formula, symmetry, case, method, remark, volume [Å3/atom], experiment
Mg2Ni2Si3, "C2/m, monoclinic", under 4 GPa pressure, GAM, -, 12.9, -
HgZn7S7Se, "P3m1, trigonal", -, optB88-vdW, -, 21.5, -
KLiWF6, "C2/c, monoclinic", -, r²SCAN+U, -, 15.6, -
Mn5Co6Si, "Immm, orthorhombic", -, DFT-PBEsol, -, 11.0, -
Rh6CuNiAl4, "I4/mmm, tetragonal", +2.4% equibiaxial strain in (001), PET-OMat-S (machine-learned potential), -, 13.7, -
Pb2Sn2Te3Se, "Cm, monoclinic", -, DFT-PBEsol, -, 30.9, -
PdPt5Ag2, Immm, +1.6% uniaxial strain along [001], PET-OMat-S (machine-learned potential), -, 16.0, -
Cs6OCl4, "R-3c, rhombohedral", -, hybrid DFT (HSE06), -, 40.1, volume = 38.18 Å³/atom (diffraction)
ordered GaP0.25Sb0.75, "R3m, rhombohedral", -, DFT (r2SCAN), -, 26.6, -
Hf24In7Ga8B24, "P321, trigonal", -, DFT (r2SCAN), -, 14.6, -
Ta6Rh5Ir, Immm, -, DFT (r2SCAN), -, 15.7, -
CdIn2GeSbAs3, "Cm, monoclinic", -, DFT (r2SCAN), -, 28.4, -
RbAgSe, "P4/nmm, tetragonal", -, hybrid DFT (HSE06), -, 28.6, -
Cu2GaAlSe4, "Aem2, orthorhombic", +3.6% equibiaxial strain in (001), PET-OMat-S (machine-learned potential), -, 23.1, -
Hf3Co6AlIn2, Immm, -, HSEsol, doubtful, 15.1, -
VNiPt3, "C2/c, monoclinic", -, DFT (r2SCAN), -, 14.0, -